At the r2SCAN level, zirconium monogermanide (ZrGe) in Fm-3m, no. 225 shows a mean atomic volume of 20.5 A^3/atom.
At the mBEEF level, Ga2TaNbO8 in P2, no. 3 shows a mean atomic volume of 10.7 A^3/atom.
According to r2SCAN+rVV10, NaSr2NdTi4O12 in P-42m, no. 111 has a mean atomic volume of 11.6 A^3/atom.
At the MACE-MPA-0 (machine-learned potential) level, W2Ni6SiGe3 in I4mm shows a mean atomic volume of 12.4 A^3/atom.
At the r2SCAN level, La5Ge6 in Cmmm shows a mean atomic volume of 26.2 A^3/atom.
At the r2SCAN level, RaIr2P2 in P3221, no. 154 shows a mean atomic volume of 20.3 A^3/atom.
At the PET-MAD-S 1.6 (machine-learned potential) level, LaYIr2As2 in Imm2 (1 + 1 superlattice) shows a mean atomic volume of 21.2 A^3/atom.
At the r2SCAN level, La3Hg3Sb4 in I-43d, no. 220 shows a mean atomic volume of 29.0 A^3/atom.
In the lab, GeO2 (P42/mnm) shows a volume of 9.23 Å³/atom (diffraction). At the r2SCAN level, germanium dioxide (GeO2) in P-31m, no. 162 shows a mean atomic volume of 9.1 A^3/atom.